Computed values

DD-RSH-CAM predicts that a N atom occupying an O lattice site (N_O) in MgCd2ZnO4 (space group No. 74) (Wyck. 8i, x/a = 0.23, y/b = 0.25, z/c = 0.49) has a (+1/0) CTL above the VBM of 1.27 eV, a (+1/0) CTL below the CBM of 1.63 eV, a (0/-1) CTL above the VBM of 1.82 eV and a (0/-1) CTL below the CBM of 1.08 eV. r2SCAN+U predicts that In3UBr7 (space group P1) has an electron effective mass mn* (density of states) of 7.1 m0, a Nc at 300 K of 4.7e+20 per cm³, a ΔE to next CB (same spin) of 0.16 eV, an energy of the opposite-spin conduction band minimum above the CBM of 1.08 eV, a hole effective mass of 2.5 m0 and a density-of-states mass md* for holes of 2.3 m0. PET-OMat-S (machine-learned potential) predicts that D0a TaNi3 has a B0 of 223 GPa. r²SCAN predicts that Ag2CuP4O12 (space group No. 15) has an elastic shear modulus of 22.9 GPa, an elastic modulus (E) of 59.1 GPa, a Poisson ratio of 0.29, a mass per unit volume of 4.06 g/cc, an inverse volume compressibility of 41.2 GPa and a universal anisotropy factor AU of 2.3. PET-OMat-S (machine-learned potential) predicts that Hf2ZrPt3Zn3 (space group Amm2) has an isotropic shear modulus μ (Hill approximation) of 54.43 GPa, an E_Hill of 145.5 GPa, a largest normal-mode wavenumber at the simulation cell's Brillouin-zone center of 207.1 cm^-1, an enthalpy of mixing ΔH_mix from the P-62m end members ZrPtZn and HfPtZn of -0.565 meV/atom, a Voigt-Reuss-Hill Poisson ratio ν_VRH of 0.337 and a longitudinal sound speed in the polycrystalline material of 4.122 km s⁻¹. r²SCAN predicts that Ba2Sn3Ge2 (space group No. 12) has a color coordinate L* of 75, a redness (a*) of 1, a yellowness (b*) of -2 and a colour coordinate C* (CIELAB) of 2. r²SCAN predicts that Fe2Co3Ge (space group No. 164) (at 300 kelvin) has a cubic anharmonicity of the forces at classical thermal amplitudes as a percentage of the harmonic term of 13, a 100 × τ_4ph⁻¹/τ_total⁻¹ for heat-carrying modes of 16 and a coherences' conductivity κC as a percentage of total lattice thermal conductivity of 1. r2SCAN + spin-orbit coupling gives InSiP3 (space group Pnma) (remark: The undoped crystal's own electrons and holes change the coefficient by 10 μV/K or more up to 10¹⁸ per cm³ at 300 K, up to 10¹⁹ at 600 K and up to 10²⁰ at 900 K, and the second set's often at heavier doping and lower temperature too. Those values, of which some even have their sign reversed, hang on the gap, and on giving electrons and holes the same relaxation time. r2SCAN usually makes a gap too narrow. HSE06 gives these bands a gap of 0.50 eV) a Seebeck coefficient Sa of the undoped material at 300 K of -250 μV K⁻¹, a Seebeck coefficient Sa of the undoped material at 600 K of -149 μV K⁻¹, a Seebeck coefficient Sa of the undoped material at 900 K of -106 μV K⁻¹, an undoped b-axis Seebeck coefficient at 300 K of -210 μV K⁻¹, an undoped b-axis Seebeck coefficient at 600 K of -169 μV K⁻¹ and an undoped b-axis Seebeck coefficient at 900 K of -162 μV K⁻¹. r²SCAN gives Zn3P2S8 (space group P-3m1) an atomic volume of 21.7 Å^3/atom. Experiment gives Zn3P2S8 (P-4n2) a volume of 21.31 Å³/atom (diffraction). r2SCAN+rVV10 gives CsPb2InCl8 (space group No. 2) an E_hull of 46 meV/atom, a cohesive energy per atom of 3.28 eV atom⁻¹, a mass per unit volume of 4.59 g/cc and a SOC-corrected formation energy of -1.552 eV atom⁻¹. r2SCAN+U gives Ti2TcO6 (space group No. 136) a magnetization M of 0.00 μB/atom. r²SCAN gives Ca3NiGe3 (space group No. 12) a closest Ni–Ge contact distance of 2.44 angstrom, a NN Ge–Ge separation of 2.57 angstrom and a closest Ca–Ge contact distance of 2.96 angstrom. HSE06 predicts that TbO(OH) (space group P21/m) (remark: 4f levels left out) has a computed band gap of 5.61 eV. r2SCAN+U gives RbPuF6 (space group No. 148) a computed direct band gap of 2.34 eV and a computed Eg^SOC of 2.28 eV. r2SCAN+U predicts that CsNi2F6 (space group No. 227) has an ε2 at 3 eV excluding the intraband (Drude) term of 0.70 and an ε2 at 5 eV excluding the intraband (Drude) term of 0.41. HSE06 predicts that H interstitial at the TiN(111)/GaN(10-10) interface (impurity sheet density 3.03×10¹⁴ cm⁻²) (remark: a lone dopant may differ; an idealized interface; the same calculation in r2SCAN failed its lab check on Si and Ge) has a barrier height for electrons (ΦB,n) of 0.83 eV and a valence-band Schottky barrier of 2.37 eV. r2SCAN+rVV10 gives tetragonal silver indium diselenide (at 300 kelvin) a median phonon mean free path for heat conduction of 3.6 nm, a median group velocity of heat-carrying phonons of 1.3 km s⁻¹ and a median phonon lifetime (heat-carrying modes) of 2.9 ps. r2SCAN+rVV10 gives a tetragonal Rb2HgO2(001)/cubic RuS2(100) junction a work of separation of 0.30 J/m^2, a d_min (film–substrate) of 3.40 angstrom and an interface dipole (ID) of -1.59 eV. HSE06 gives a (110)-oriented surface of potassium hydrogen selenite (space group No. 2) (10.0 Å thick) a height difference between the highest and lowest nuclei in the film of 9.479 angstrom and a shortest interatomic distance of 0.990 angstrom. r²SCAN predicts that NiAlON (space group P4/nmm) has an Al NQCC (absolute value) of 9.24 MHz, a highest NQR transition frequency for Al of 2.77 MHz, an electric field gradient (EFG) Vzz at oxygen nuclei of -3.30 ×10²¹ V/m², an electric field gradient asymmetry η at the oxygen nucleus of 0.00, an O NQCC (absolute value) of 2.04 MHz and a highest NQR transition frequency for O of 0.613 MHz. HSE06 gives MnNb2S6 (space group No. 12) a computed direct band gap of 0.45 eV. r2SCAN+rVV10 gives C10H21Br2N3 (space group P21) a closest H–N contact distance of 1.05 angstrom, a closest C–H contact distance of 1.08 angstrom, a closest C–N contact distance of 1.33 angstrom, a NN C–C separation of 1.36 angstrom and a closest H–Br contact distance of 2.20 angstrom. HSE06 + spin-orbit coupling predicts that the MgSe/InP interface, pseudomorphic on MgSe(110) has a ΔEv (MgSe relative to InP) of -1.446 eV, a computed band gap Eg of MgSe of 3.523 eV and a computed band gap Eg of InP of 1.271 eV. r²SCAN predicts that LiSr3IrO6 (space group C2/c) (remark: without LO-TO splitting) has a maximum zone-center phonon frequency (no LO-TO splitting) of 689 cm^-1.